* cubic Cs2TlTcCl6 (Fm-3m, #225): r²SCAN+rVV10 heat of formation -1.61 eV/atom
* trigonal SrMg2BiSb (P3m1, #156), conduction-band electrons: HSE06 with spin–orbit coupling (S²σ/τ)_max at T = 300 K 16 ×10¹⁰ W/(m K² s), (S²σ/τ)_max at T = 600 K 43 ×10¹⁰ W/(m K² s), (S²σ/τ)_max at T = 900 K 70 ×10¹⁰ W/(m K² s)
* D03-ordered Fe3Al: AM05 average volume per atom 11.2 Å³ per atom
* monoclinic MnNbVO6 (P2_1/m, #11): HSE06 computed bandgap 2.45 eV
* tetragonal Ag8In(110) surface (I4/mmm, #139), terminated by Ag2In over 3 Ag and, on the other side, terminated by 3 Ag over 3 Ag: r2SCAN avg. surface energy γs 0.92 J/m^2, isotropic part of the mean tensile surface stress 1.2 N/m
* trigonal Rh4NiCu (P3m1, #156), -0.8% uniaxial deformation along [0001]: PBEsol unit-cell parameter a 2.657 Å, cell parameter along the c axis 12.58 Å, calculated density 11.53 g/cm^3, average nearest-neighbor distance ⟨dNN⟩ 2.577 Å, shortest Ni–X distance (X in the first shell) 2.529 Å, maximum distance from Ni to its first-shell neighbors 2.657 Å
* orthorhombic Nb2O5 (P2_12_12_1, #19): r2SCAN upper limit of the phonon spectrum 968 cm^-1, highest zone-center longitudinal optical phonon frequency 968 cm^-1, ⟨ωph⟩ 383 cm^-1, Debye temperature θD from the average phonon frequency 735 K, largest phonon band gap 72 cm^-1, vibrational zero-point energy 71.2 meV per atom
* orthorhombic Pt3Cu3Al2 (Pmmm, #47): r2SCAN total DOS at the Fermi energy calculated with SOC 0.22 per eV per atom, cohesive energy with SOC 4.89 eV/atom
* orthorhombic Sc2S2Se (Immm, #71): revM06 computed min. direct gap 4.280 eV
* RbICl4 (I4/mcm): r²SCAN+rVV10 energy spacing of the two uppermost valence bands 0.00 eV
* monoclinic Sr2MnWO6 (P2_1/c, #14): r2SCAN (remark: not the ground state) average volume per atom 12.9 Å³ per atom [observed: volume 12.92 Å³/atom (diffraction)]
* tetragonal CuMg2InS4 (I-42m, #121), conduction-band electrons: HSE06 with spin–orbit coupling Seebeck coefficient S at T = 300 K and doping concentration 1e+18 cm⁻³ -310 μV K⁻¹, Seebeck coefficient S at T = 300 K and doping concentration 1e+19 cm⁻³ -134 μV K⁻¹, Seebeck coefficient S at T = 300 K and doping concentration 1e+20 cm⁻³ -36 μV K⁻¹
* hexagonal PuIr3B2 (P6/mmm, #191): r2SCAN magnetic moment per atom 0.00 Bohr magnetons per atom
* interface of LaGaO3 with KTaO3, coherently strained to (001)-oriented KTaO3: a dielectric-dependent hybrid with spin–orbit coupling hole barrier from LaGaO3 into KTaO3 0.0592 eV, computed bandgap of LaGaO3 5.46 eV, computed bandgap of KTaO3 3.77 eV
* monoclinic KNaV2O6 (C2/c, #15): r2SCAN Vzz at the K nucleus -1.38 ×10²¹ V/m², EFG asymmetry (K) 0.90, unsigned quadrupole coupling constant (QCC) of K 2.01 MHz, highest K NQR frequency 1.13 MHz, Vzz at the Na nucleus 0.36 ×10²¹ V/m², EFG asymmetry (Na) 0.53
* alpha-Al2O3 (R-3c), Hf on Al's site next to N on O's site: HSE06 (remark: Hf_Al–N_O(+4) may not be converged) association energy (Hf_Al• + N_O••• ⇌ (Hf_Al-N_O)••••, energy cost of separating the pair) -1.27 eV